Computed values

Ta3PoI7 (P3m1, no. 156) by r2SCAN+rVV10 → me* (DOS) 1.2 m0, 300 K effective density of conduction-band states NC 3.4e+19 per cm³, splitting between the lowest and second-lowest conduction bands 1.09 eV, hole effective mass 4.2 m0, DOS effective mass m*_DOS (holes) 6.8 m0, effective valence band density of states (300 K) 4.4e+20 per cm³
Cu3F8 (P21/c, no. 14) by DFT (r2SCAN) → me* (DOS) 6.7 m0, 300 K effective density of conduction-band states NC 4.4e+20 per cm³, energy of the next same-spin conduction band above the lowest conduction band 0.00 eV, ΔE from CBM to opposite-spin CBM 1.30 eV, hole effective mass 29 m0, DOS effective mass m*_DOS (holes) 17 m0
C24H20O10S2 (P-1, no. 2) by r2SCAN+rVV10 → me* (DOS) 8.0 m0, 300 K effective density of conduction-band states NC 5.7e+20 per cm³, splitting between the lowest and second-lowest conduction bands 0.02 eV, hole effective mass 36 m0, DOS effective mass m*_DOS (holes) 15 m0, effective valence band density of states (300 K) 1.4e+21 per cm³
Na2CuRhF8 (P-1, no. 2) by DFT (r2SCAN) → me* (DOS) 33 m0, 300 K effective density of conduction-band states NC 4.7e+21 per cm³, energy of the next same-spin conduction band above the lowest conduction band 1.58 eV, hole effective mass 50 m0, DOS effective mass m*_DOS (holes) 23 m0, effective valence band density of states (300 K) 2.7e+21 per cm³
MgAlO(PO4) (P21/c) by DFT (r2SCAN) → me* (DOS) 0.49 m0, 300 K effective density of conduction-band states NC 8.6e+18 per cm³, splitting between the lowest and second-lowest conduction bands 1.43 eV, hole effective mass 5.3 m0, DOS effective mass m*_DOS (holes) 6.7 m0, effective valence band density of states (300 K) 4.3e+20 per cm³
Ba2Zn7F18 (P-1, no. 2) by DFT (r2SCAN) → me* (DOS) 0.50 m0, 300 K effective density of conduction-band states NC 8.9e+18 per cm³, splitting between the lowest and second-lowest conduction bands 2.55 eV, hole effective mass 9.0 m0, DOS effective mass m*_DOS (holes) 13 m0, effective valence band density of states (300 K) 1.2e+21 per cm³
LaMn3Sc4O12 (Im-3, no. 204) by r2SCAN+U → me* (DOS) 9.3 m0, 300 K effective density of conduction-band states NC 7.1e+20 per cm³, energy of the next same-spin conduction band above the lowest conduction band 0.00 eV, hole effective mass 2.4 m0, DOS effective mass m*_DOS (holes) 8.2 m0, effective valence band density of states (300 K) 5.9e+20 per cm³
Li3(N2H4)(BH4)3 (P21, no. 4) by DFT (r2SCAN) → me* (DOS) 0.98 m0, 300 K effective density of conduction-band states NC 2.4e+19 per cm³, splitting between the lowest and second-lowest conduction bands 0.25 eV, hole effective mass 5.8 m0, DOS effective mass m*_DOS (holes) 4.4 m0, effective valence band density of states (300 K) 2.3e+20 per cm³
CsTm(SeO3)Cl2 (P21/c, no. 14) by DFT (r2SCAN) → me* (DOS) 7.6 m0, 300 K effective density of conduction-band states NC 5.3e+20 per cm³, splitting between the lowest and second-lowest conduction bands 0.00 eV
Ca12Bi4PN3 (Im-3m) by r2SCAN+rVV10 → me* (DOS) 0.54 m0, 300 K effective density of conduction-band states NC 9.9e+18 per cm³, splitting between the lowest and second-lowest conduction bands 0.00 eV, hole effective mass 0.26 m0, DOS effective mass m*_DOS (holes) 0.49 m0, effective valence band density of states (300 K) 8.5e+18 per cm³
TlNb(PO4)2 (C2/m, no. 12) by DFT (r2SCAN) → me* (DOS) 2.4 m0, 300 K effective density of conduction-band states NC 9.5e+19 per cm³, splitting between the lowest and second-lowest conduction bands 0.12 eV, hole effective mass 4.9 m0, DOS effective mass m*_DOS (holes) 9.1 m0, effective valence band density of states (300 K) 6.9e+20 per cm³
Ca2NiRhO6 (C2/m) by r2SCAN+U → me* (DOS) 3.6 m0, 300 K effective density of conduction-band states NC 1.7e+20 per cm³, energy of the next same-spin conduction band above the lowest conduction band 0.18 eV, hole effective mass 6.6 m0, DOS effective mass m*_DOS (holes) 10 m0, effective valence band density of states (300 K) 8.2e+20 per cm³
CaWON2 (P1, no. 1) by DFT (r2SCAN) → me* (DOS) 1.2 m0, 300 K effective density of conduction-band states NC 3.2e+19 per cm³, splitting between the lowest and second-lowest conduction bands 0.57 eV, hole effective mass 1.1 m0, DOS effective mass m*_DOS (holes) 2.2 m0, effective valence band density of states (300 K) 8.4e+19 per cm³
KPrCr2O8 (P-3m1, no. 164) by DFT (r2SCAN) → me* (DOS) 4.8 m0, 300 K effective density of conduction-band states NC 2.6e+20 per cm³, splitting between the lowest and second-lowest conduction bands 0.00 eV, hole effective mass 4.1 m0, DOS effective mass m*_DOS (holes) 6.1 m0, effective valence band density of states (300 K) 3.8e+20 per cm³
C8H14O2N2 (P-1, no. 2) by r2SCAN+rVV10 → me* (DOS) 7.2 m0, 300 K effective density of conduction-band states NC 4.8e+20 per cm³, splitting between the lowest and second-lowest conduction bands 0.41 eV, hole effective mass 1.6 m0, DOS effective mass m*_DOS (holes) 4.9 m0, effective valence band density of states (300 K) 2.7e+20 per cm³
C15H16FeO2 (P21, no. 4) by r2SCAN+rVV10 → me* (DOS) 10 m0, 300 K effective density of conduction-band states NC 7.9e+20 per cm³, splitting between the lowest and second-lowest conduction bands 0.00 eV, DOS effective mass m*_DOS (holes) 35 m0, effective valence band density of states (300 K) 5.2e+21 per cm³, splitting of the top two valence bands 0.00 eV
Ba2AcMoO6 (P21/c, no. 14) by r2SCAN+U → me* (DOS) 0.74 m0, 300 K effective density of conduction-band states NC 1.6e+19 per cm³, energy of the next same-spin conduction band above the lowest conduction band 0.09 eV, ΔE from CBM to opposite-spin CBM 0.52 eV, hole effective mass 4.5 m0, DOS effective mass m*_DOS (holes) 4.3 m0
Cr2Ti7O17 (P-1, no. 2) by r2SCAN+U → me* (DOS) 5.0 m0, 300 K effective density of conduction-band states NC 2.8e+20 per cm³, energy of the next same-spin conduction band above the lowest conduction band 0.00 eV, hole effective mass 28 m0, DOS effective mass m*_DOS (holes) 9.6 m0, effective valence band density of states (300 K) 7.5e+20 per cm³
Rb4AuH3 (Pmmm, no. 47) by r2SCAN+rVV10 → me* (DOS) 0.48 m0, 300 K effective density of conduction-band states NC 8.5e+18 per cm³, splitting between the lowest and second-lowest conduction bands 0.54 eV, hole effective mass 1.3 m0, DOS effective mass m*_DOS (holes) 1.5 m0, effective valence band density of states (300 K) 4.6e+19 per cm³
cadmium(II) telluride (Pbca, no. 61) by r2SCAN+rVV10 → me* (DOS) 0.13 m0, 300 K effective density of conduction-band states NC 1.1e+18 per cm³, splitting between the lowest and second-lowest conduction bands 0.35 eV, hole effective mass 0.51 m0, DOS effective mass m*_DOS (holes) 0.66 m0, effective valence band density of states (300 K) 1.3e+19 per cm³ [experiment: CdTe (F-43m): hole mass 0.72 mₑ (of the heavy hole)]
ferberite (ferrous tungstate) by r2SCAN+U → me* (DOS) 4.6 m0, 300 K effective density of conduction-band states NC 2.5e+20 per cm³, energy of the next same-spin conduction band above the lowest conduction band 0.00 eV, hole effective mass 12 m0, DOS effective mass m*_DOS (holes) 11 m0, effective valence band density of states (300 K) 9.6e+20 per cm³
C18H16N2O4 (P-1) by r2SCAN+rVV10 → me* (DOS) 6.1 m0, 300 K effective density of conduction-band states NC 3.8e+20 per cm³, splitting between the lowest and second-lowest conduction bands 0.14 eV, hole effective mass 8.9 m0, DOS effective mass m*_DOS (holes) 7.1 m0, effective valence band density of states (300 K) 4.7e+20 per cm³
C8H15N3O3S (P-1, no. 2) by r2SCAN+rVV10 → me* (DOS) 8.2 m0, 300 K effective density of conduction-band states NC 5.9e+20 per cm³, splitting between the lowest and second-lowest conduction bands 0.12 eV, hole effective mass 28 m0, DOS effective mass m*_DOS (holes) 13 m0, effective valence band density of states (300 K) 1.2e+21 per cm³
Lu2MnTiO6 (P21/c, no. 14) by r2SCAN+U → me* (DOS) 3.0 m0, 300 K effective density of conduction-band states NC 1.3e+20 per cm³, energy of the next same-spin conduction band above the lowest conduction band 0.06 eV, hole effective mass 8.7 m0, DOS effective mass m*_DOS (holes) 12 m0, effective valence band density of states (300 K) 1e+21 per cm³